First-principles data

Q: What does r2SCAN+rVV10 give for Rb3Ce2AcTe6 (rubidium cerium actinium telluride) (C2/m)?
A: The energy above hull is 3 meV/atom, the cohesive energy is 4.20 eV/atom, the density is 5.18 g/cm³ and the formation energy with spin-orbit coupling is -1.687 eV/atom.

Task: estimate the r2SCAN with HSE06 band edges result for a Zn self-interstitial in ilmenite zinc metastannate (remark: further charges may be stable).
Answer: transition level above valence band (+2/+1) 3.29 eV, transition level below conduction band (+2/+1) 0.07 eV, transition level above valence band (+1/0) 3.34 eV and transition level below conduction band (+1/0) 0.02 eV

Task: estimate the r2SCAN+rVV10 result for DyErCl6 (dysprosium erbium chloride) (C2).
Answer: mean electron mass 1.30 m_e

Task: estimate the r2SCAN with HSE06 band edges result for the Pb vacancy in Rb2Li14Pb3O14 (rubidium lithium lead oxide) (Immm) (Wyck. 4i, x/a = 0, y/b = 0, z/c = 0.23).
Answer: zero phonon line (electron capture at charge +1) 2.07 eV, relaxation energy (electron capture at charge +1) 0.95 eV, mean phonon energy (electron capture at charge +1) 63 meV, lower bound on the Huang Rhys factor (electron capture at charge +1) 15.2, classical barrier to nonradiative capture (electron capture at charge +1) 0.33 eV and emission peak if radiative (electron capture at charge +1) 1.12 eV

Q: What does DFT (PBEsol) give for Ti2NiAl9 intermetallic (P-1)?
A: The energy of formation is -0.2 eV/atom.

Q: What does r2SCAN+rVV10 give for Sr3AsN (P21/m)?
A: The mean Bader basin volume (Sr) is 23.4 Å³, the mean Bader basin volume (As) is 55.6 Å³ and the mean Bader basin volume (N) is 30.1 Å³.

Q: What does r2SCAN+rVV10 give for cubic V(110) covered by cubic TiN(100), fit 3?
A: The work of separation is 3.56 J/m², the shortest distance across is 2.01 Å and the contact potential is -2.15 eV.

Task: estimate the r2SCAN meta-GGA result for ZnAg2GeS4 (Pmn21).
Answer: highest phonon frequency 409 cm-1, highest longitudinal phonon frequency at gamma 408 cm-1, mean phonon frequency 190 cm-1, Debye temperature of the mean phonon frequency 365 K, widest phonon gap 33 cm-1 and zero point energy 35.3 meV/atom

In the lab, ZnCN2 (I-42d) shows a volume of 13.16 Å³/atom (293 K, diffraction).
Q: What does r2SCAN+rVV10 give for zinc cyanamide (ZnCN2) (I-4m2)?
A: The volume is 13 Å³/atom.

Task: estimate the r2SCAN meta-GGA result for CaMgC4 (calcium magnesium carbide) (Cmmm).
Answer: mean electron mass 0.48 m_e

Q: What does r2SCAN with spin–orbit coupling give for n-type carriers in gamma-germanium(IV) nitride?
A: The Seebeck coefficient at 900 K (doping 1e+18 per cm³) is -628 μV/K, the Seebeck coefficient at 900 K (doping 1e+19 per cm³) is -430 μV/K, the Seebeck coefficient at 900 K (doping 1e+20 per cm³) is -239 μV/K and the Seebeck coefficient at 900 K (doping 1e+21 per cm³) is -83 μV/K.

Q: What does r2SCAN meta-GGA give for Zr4Cu intermetallic (I4/m)?
A: The permittivity at 633 nm (ε1) is -3.8 and the permittivity at 633 nm (ε2) is 21.

Task: estimate the r2SCAN+rVV10 result for C4H3KN2O2S (P2/c).
Answer: field gradient Vzz (S) 21.5 ×10²¹ V/m², field gradient's asymmetry (S) 0.57, quadrupole coupling size (S) 36.1 MHz and highest NQR line (S) 19.0 MHz

Q: What does r2SCAN meta-GGA give for Li3CuZr2S6 (lithium copper zirconium sulfide) (C2/m)?
A: The field gradient Vzz (Cu) is 3.09 ×10²¹ V/m², the field gradient's asymmetry (Cu) is 0.07, the quadrupole coupling size (Cu) is 16.4 MHz, the highest NQR line (Cu) is 8.22 MHz, the field gradient Vzz (Zr) is -0.83 ×10²¹ V/m² and the field gradient's asymmetry (Zr) is 0.10.

Task: estimate the r2SCAN+rVV10 result for AgBi2F12 (silver bismuth fluoride) (P-1) (remark: the magnetic order is undecided).
Answer: largest atomic moment 0.61 μB and magnetisation 0.05 T

Task: estimate the r2SCAN meta-GGA result for Be2Y2SiO7 (P-421m).
Answer: net moment 0.0 μB/atom

Task: estimate the r2SCAN+rVV10 result for stannum indium sulfide (In4SnS8) (R3m).
Answer: net moment 0.0 μB/atom

Task: estimate the r2SCAN+rVV10 result for magnesium zirconate (MgZrO3) (R32).
Answer: net moment 0.0 μB/atom

Q: What does r2SCAN meta-GGA give for TmMn2O6 (thulium manganese oxide) (P-31m) (remark: 4f moments left out)?
A: The net moment is 0.6 μB/atom.

Task: estimate the r2SCAN+rVV10 with HSE06 band edges result for the tetragonal NbP(101)/orthorhombic Ag2SO4(011) contact (remark: this method failed a lab check: a barrier's change between two metals on one substrate).
Answer: electron barrier 0.458 eV and hole barrier 2.71 eV

Task: estimate the r2SCAN+rVV10 result for monoclinic BiO2(100) covered by cubic Rb3AuO(110).
Answer: work of separation 1.39 J/m², shortest distance across 2.03 Å and interface dipole -2.62 eV

Q: What does r2SCAN meta-GGA give for a (0 0 1)-oriented surface of UTcC2 (uranium technetium carbide) (Pnma) (thickness t = 11.0 Å)?
A: The work function is 4.7 eV.

Task: estimate the r2SCAN meta-GGA result for Na2PdIn8 intermetallic (P4/mmm).
Answer: resistivity times mean free path along worst axis 18.0 ×10⁻¹⁶ Ω m²

Task: estimate the MACE-MPA-0 (machine-learned potential) result for MgCu5S5Se (P3m1) (-0.75% biaxial strain in the (0001) plane).
Answer: volume 19 Å³/atom

Task: estimate the r2SCAN+rVV10 result for C20H12N2O8 (P-1).
Answer: energy above hull 343 meV/atom, cohesive energy 5.35 eV/atom and density 1.65 g/cm³

Q: What does HSE06 hybrid DFT give for BaBiO3 (Pm-3m) (at 3 GPa) (remark: doubtful: the cells may differ in a second way, such as a distortion that only some of them made, so their differences needn't come from the stated change)?
A: The density of states within about 0.4 eV of the Fermi level is 0.111 states/eV per atom.

Task: estimate the r2SCAN+U shifted to the HSE06 gap result for Tl2NiAsF6 (P-1).
Answer: refractive index at 589 nm (at 49° from a) 1.93, refractive index at 589 nm (at 25° from b) 2.01 and refractive index at 589 nm (at 40° from c) 2.30

Q: What does HSE06 hybrid DFT give for Ho2Cu2O5 (holmium copper oxide) (Pna21) (remark: 4f levels left out)?
A: The calculated band gap is 3.6 eV.

Task: estimate the DFT (PBEsol) result for Cd at the Zn position (12-fold site) in Sc2Cu2Zn3 intermetallic (C2/m) (1-in-12 replacement).
Answer: substitution energy 0.4 eV

Task: estimate the r2SCAN meta-GGA result for Mo2Ti3C3N2 (R-3m).
Answer: density 6.67 g/cm³, energy above competing phases 118 meV/atom, cohesive energy 6.72 eV/atom and states at Fermi level 0.45 per eV per atom

Task: estimate the r2SCAN meta-GGA result for InGaAlAs3 (indium gallium aluminum arsenide) (Imm2).
Answer: lowest optical phonon at the zone centre (negative if imaginary) 62.15 cm⁻¹, mean lattice thermal conductivity at 300 K 21.42 W/(m K) and mean lattice thermal conductivity at 300 K with a single isotope of each element 21.57 W/(m K)

Task: estimate the r2SCAN+D3(BJ) result for ScSeF (C2/m) (+1.5% biaxial strain in the (001) plane).
Answer: lowest optical phonon at the zone centre (negative if imaginary) 88.26 cm⁻¹